Simulation summary

1. CuAlP2Se6 (P31c): r2SCAN+rVV10 E_form -0.36 eV/atom
2. K2Ti6O13 (C2/m): HSE06, on the structure from r2SCAN ε_∞ (HSE06) 3.68
3. YPt5 (P6/mmm): r²SCAN atomic volume 18.0 Å3/atom
4. WO2Cl2 (Cc): G₀W₀@r2SCAN theoretical G₀W₀ quasiparticle band gap 4.01 eV [experimental value: band gap = 2.8 eV (UV-vis diffuse reflectance)]
5. ordered HgTe0.5S0.5 (I-42d): r2SCAN+rVV10 E_form -0.17 eV/atom
6. NaFe2O4 (I-4): r2SCAN+U maximum atomic magnetic moment μ_max 3.67 μ_B, saturation magnetisation μ_0M_s 0.12 T, magnetic energy difference ΔE = E_other − E_FM (lowest-energy other order) -182.3 meV per magnetic atom
7. Dy2O2IBr (P4mm): rev-vdW-DF2 (remark: 4f levels left out) isolated-layer ionization energy IE (work function if metallic) 6.39 eV, theoretical minimum vertical gap of the isolated monolayer minus its band gap 0.21 eV, theoretical bulk-to-monolayer band-gap widening 0.12 eV, ΔE_vac across an isolated layer 0.08 eV
8. strontium yttrium nickel phosphide (SrYNi2P2) (P6_3/mmc): r²SCAN ρ(300 K) 19.0 micro-ohm cm
9. sodium barium iridium hydride (NaBaIrH6) (F-43m): at 0 K, r2SCAN maximum clamped Pockels coefficient r^S 4.06 pm/V, constant-strain EO figure of merit n³r in the most favorable direction 26.3 pm/V, maximum clamped EO figure of merit n³r/ε_r (ε_r in the field direction) 2.83 pm/V
10. BN (F-43m): rev-vdW-DF2 atomic volume 5.9 Å3/atom [experimental value: volume = 5.91 Å³/atom (diffraction)]
11. tantalum beryllium boride (Ta4BeB7) (P-6m2), pair: B Be: a learned potential energy cost of the most favorable two-atom site exchange (ML potential) -0.01 eV, energy above this structure of the most favorable alternative small-cell ordering from a machine-learned interatomic potential -1 meV atom⁻¹
12. antifluorite Li2S (Fm-3m): GGA-PBEsol Hill shear modulus 33.66 GPa, Hill-averaged Young's modulus 79.89 GPa, elastic stiffness coefficient c11 86.08 GPa, elastic stiffness coefficient c12 20.70 GPa, elastic stiffness coefficient c44 34.33 GPa
13. D022 NbAl3 (I4/mmm), +2% uniaxial strain along [110], other dimensions held: PET-MAD-S 1.6 (machine-learned potential) lowest q = 0 optical phonon frequency ν_opt (minus sign if imaginary) 184.2 1/cm
14. YSiCl (P-3m1): r2SCAN+rVV10 solar absorptivity of a planar surface 49 %, −Re(ε)/Im(ε) at a wavelength of 633 nm 0.02, reflectance at 633 nm 52 %
15. sodium iron sulfide (NaFeS2) (Cmce): r²SCAN net magnetic moment μ 0.00 Bohr magnetons per atom
16. ferroelectric NaNO2: PET-MAD-S 1.6 (machine-learned potential) lowest q = 0 optical phonon frequency ν_opt (minus sign if imaginary) 127.8 1/cm
17. cubic Na2MoO4: r²SCAN E_form -2.24 eV/atom [experimental value: formation enthalpy = -368 kcal/mol (298 K)]
18. Y3AgIr2 intermetallic (P-3m1): LDA K_0 129 GPa
19. Li2RhIn intermetallic (F-43m): GGA-PBEsol K_0 79 GPa
20. γ-VH2 (Fm-3m), -1.5% biaxial strain in the (001) plane: PET-OMat-S (machine-learned potential) strain energy E_s 2.278 meV atom⁻¹, avg. in-plane stress (+ = tension) -3.960 GPa
21. rhombohedral Sb (R-3m), +1% biaxial strain in the (0001) plane: SevenNet-0 (machine-learned potential) lowest q = 0 optical phonon frequency ν_opt (minus sign if imaginary) 92.91 1/cm
22. magnesium zirconium fluoride (MgZrF6) (Fm-3m), temperature: 300: self-consistent phonons (a learned potential corrected by r2SCAN, on DFT's structure as the potential relaxed it when warm) static frequency of the softest supercell mode at 300 K from SCPH with an r2SCAN-corrected MLIP 23 1/cm, static ω of the softest cell-doubling phonon (T = 300 K, SCPH, r²SCAN-corrected ML potential) 26 1/cm, static frequency of the lowest Γ-point optical phonon at 300 K from SCPH with an r2SCAN-corrected potential 23 1/cm, anharmonicity score σ^A at 300 K from SCPH using an r2SCAN-corrected MLIP 0.27, volume at 300 K from SCPH with an r2SCAN-corrected machine-learned potential 15.86 Å3/atom, vibrational free energy at 300 K from SCPH with an r2SCAN-corrected potential 15.2 meV atom⁻¹
23. indium gallium aluminum nitride (InGa3Al2N6) (Cm), manganese at the aluminum position (site 1 of 2), 25% Mn: HSE (remark: doubtful) theoretical maximum gap around the Fermi energy 1.359 eV
24. ordered MoS1.5Se0.5, sheet, +2% biaxial strain in its plane: vdW-DF-cx theoretical minimum vertical band gap 1.519 eV